Crystal, Space group, System, Method, Result, measured
CaF6S, C2/m, -, HSE06, calculated minimum direct band gap 5.396 eV; median energy of optical excitations 10.23 eV, -
C4O2S4, P2_1/c, P = 1 GPa, HISS, calculated minimum direct band gap 3.889 eV; harmonic average of the effective mass of holes over crystal directions 3.266 mₑ, -
ordered In0.5Al2.5N2As, R3, "+2.4% biaxial strain in (0001), no Poisson relaxation", PBEsol, calculated minimum direct band gap 1.337 eV, -
BaPdTe, F-43m, -, HSE06, calculated minimum direct band gap 1.439 eV, -
ordered Zn0.5Hg0.5S, Pmn2_1, -0.75% equibiaxial strain in (001), M06-2X, calculated minimum direct band gap 3.938 eV, -
C20H14S2, P2_1/c, -, HSE06+D3, calculated minimum direct band gap 1.867 eV, -
ordered Rb0.5Li0.5Br, R-3m, -, evGW0@r²SCAN, calculated minimum direct band gap 7.052 eV, -
Al3P3S3Tl2, Pm, -, HSE06, calculated minimum direct band gap 2.002 eV, -
ordered InSe0.75S0.25, Pm, "free-standing 2D crystal, layer count 1", HSE12, calculated minimum direct band gap 2.760 eV, -
ordered Ge0.4Si0.6 (001), C2/c, "hydrogen-terminated film, 9.3 Å thick", HSE06, calculated minimum direct band gap 2.520 eV; E_surf with the bulk solid and H2 molecules as reference states 0.259 J/m², -
AsKO6Sn2, Amm2, P = 6 GPa, HSE06@PBE, calculated minimum direct band gap 4.321 eV, -
O2Te, Fdd2, "+4.5% shear, axes [100] and [010]", r²SCANh, calculated minimum direct band gap 5.022 eV, "unstrained O2Te (alpha-O2Te (paratellurite), P41212): smallest direct gap = 3.79 eV (powder, diffuse reflectance spectroscopy)"